Cs2TlCl5 (I4mm), +1.5% uniaxial strain along [110]; DFT-r2SCAN; hole mass (harmonic mean over directions): 2.282 m_e; energy relative to the unstrained cell: 0.142 meV/atom; uniaxial stress, positive in tension: 0.153 GPa
B2 GdRh; r²SCAN0; energy of formation: -0.97 eV/atom; vs experimental value: formation enthalpy -144.8 kJ/mol (powder, direct synthesis calorimetry)
B2 HfOs; DFT-r2SCAN; reflectance (450 nm): 57 %; reflectance (550 nm): 52 %; reflectance (633 nm): 49 %; reflectance (650 nm): 48 %
B2 NiAl (Pm-3m); DFT-r2SCAN; shear modulus: 84.9 GPa; Young's modulus: 220 GPa; Poisson ratio: 0.29; density: 6.06 g/cm³; hydrostatic bulk modulus: 178 GPa; universal anisotropy index: 1.8; vs experimental value: shear modulus 71.5 GPa (polycrystal, 295 K), Young's modulus 206 GPa (B2), Poisson's ratio 0.31 (CsCl type (B2)), density 5.86 g/cm³, bulk modulus 158 GPa